Xenon's first ionization potential is 1170 kJ/mol. Tables give the first ionization potential of mercury as 1007 kJ/mol. The measured first ionization potential of lithium is 520 kJ/mol. The element aluminum has a first ionization potential of 578 kJ/mol. Cm's first ionization potential is 578 kJ/mol. The first ionization potential of tellurium is 869 kJ/mol.